HSE06 run on Ca0.5Sr0.5SnO3 (Pnma, #62), randomly mixed alloy finished: computed band gap = 3.82 eV
PBE0 run on ordered K2PtTe1.5Se0.5 (Cm, #8) finished: computed band gap = 2.35 eV
r²SCAN+rVV10 run on BiSb2Te3 (P-3m1, #164) finished: computed band gap = 0.00 eV
DD-RSH-CAM run on β-GaSe, under biaxial strain of +2% in the (10-10) plane, other dimensions fixed finished: computed band gap = 2.27 eV; vs lab value: unstrained GaSe (P63/mmc): band gap = 2.0 eV
r²SCAN+U run on CrAsO4 (Pnma) finished: computed band gap = 2.35 eV
HSE06 run on GaSnF7 (P21, #4) finished: computed band gap = 5.53 eV
r2SCAN run on Hg4OS3 (P-43m) (remark: without spin-orbit coupling) finished: computed band gap = 0.00 eV
HSE06 run on ZrN2I4 (P-1, #2) finished: computed band gap = 1.12 eV
HSE06 run on MgZn5Se4Te2 (P31m, #157) finished: computed band gap = 2.30 eV
HSE06 run on ordered Cs0.5K0.5InSb4 (C2, #5) finished: computed band gap = 1.59 eV
HSE06 run on Cs3NbF8 (P63mc, #186) finished: computed band gap = 5.21 eV
HSE06 run on wolframite-type GaTaO4 (P2/c), +3% biaxial strain in the (001) plane, other dimensions held finished: computed band gap = 5.02 eV; vs lab value: unstrained GaTaO4 (P2/c): band gap = 4.61 eV (powder, diffuse reflectance)
r2SCAN run on ordered TiSb0.5P0.5 (P63/mmc, #194) finished: computed band gap = 0.00 eV
r2SCAN run on Ta6BCN (P312, #149) finished: computed band gap = 0.00 eV
r²SCAN+SOC run on Be2Hf (P6/mmm, #191), (11-20) surface, thickness t = 3.8 Å finished: computed band gap = 0.00 eV
HSE06 run on Na6FeBr2Cl6 (Fm-3m, #225) finished: computed band gap = 3.96 eV
HSE06 run on CaMg2MoN4 (Pmn21, #31) finished: computed band gap = 4.12 eV
r2SCAN run on YScCF2 (P3m1) finished: computed band gap = 1.41 eV
HSE06 run on ordered K1.5Na0.5ThO3 (C2/c, #15) finished: computed band gap = 5.26 eV
HSE06 run on Ge5Pb3C6 (Cm, #8) finished: computed band gap = 0.00 eV
r2SCAN run on Ti8NbBi2 (C2/m, #12) finished: computed band gap = 0.00 eV
r2SCAN run on AuCuO (P21/m), +0.5% biaxial strain in the (100) plane finished: computed band gap = 0.37 eV
HSE12 run on ZrTi5C6 (P4/mmm, #123) finished: computed band gap = 0.00 eV
HISS+SOC run on AgCuGa2Se4 (I-42m, #121), lattice fixed to that of AgCuAl2Se4 finished: computed band gap = 1.26 eV
HSE06 run on Li2MnGeSe4 (Pmn21) finished: computed band gap = 2.62 eV
mBEEF run on post-perovskite CaSnO3, (1 1 0) surface, thickness t = 9.0 Å finished: computed band gap = 2.18 eV; vs lab value: bulk CaSnO3 (Pnma): band gap = 4.6 eV (powder, diffuse reflectance)
GW (G₀W₀@r²SCAN) run on GaAl4B3N8 (P3m1, #156) finished: computed band gap = 2.27 eV
r2SCAN run on Y5Ni2As (I4/mcm) finished: computed band gap = 0.00 eV
r2SCAN run on CoPd4Pt5 (P4/mmm, #123) finished: computed band gap = 0.00 eV
evGW@r²SCAN run on RbCaH3 (Pm-3m, #221), under biaxial strain of +2.4% in the (001) plane, other dimensions fixed finished: computed band gap = 7.28 eV
HSE06 run on Ti3Fe2Pd2As4 (Pm, #6) finished: computed band gap = 0.00 eV
r²SCAN+U run on BaCuO2 (P3121, #152) finished: computed band gap = 0.65 eV